Computed values

Q: What does r2SCAN+rVV10 give for BaHgSnS4 in No. 34?
A: The average volume per atom is 28 Å³ per atom.
As measured, it has a volume of 27.66 Å³/atom (diffraction).

Task: estimate the r2SCAN meta-GGA result for ZnInGaO4 in No. 63.
Answer: high-frequency dielectric constant 4.11, ionic dielectric constant 9.47, n 2.03, birefringence 0.042, sub-gap reflectivity R 0.115 and electronic polarisability 10.1 Å³ per formula unit
When ZnInGaO4 (phase not stated) is measured, the electronic permittivity is 3.6.

Q: What does r2SCAN meta-GGA give for CsPrP4O12 in No. 4?
A: The average volume per atom is 16 Å³ per atom.
In the lab, CsPrP4O12 (P21) shows a volume of 15.87 Å³/atom (diffraction).

Task: estimate the DFT (PBEsol) result for ZrTi2GeO8 in Cm.
Answer: theoretical lowest direct band-gap energy E_dir 2.950 eV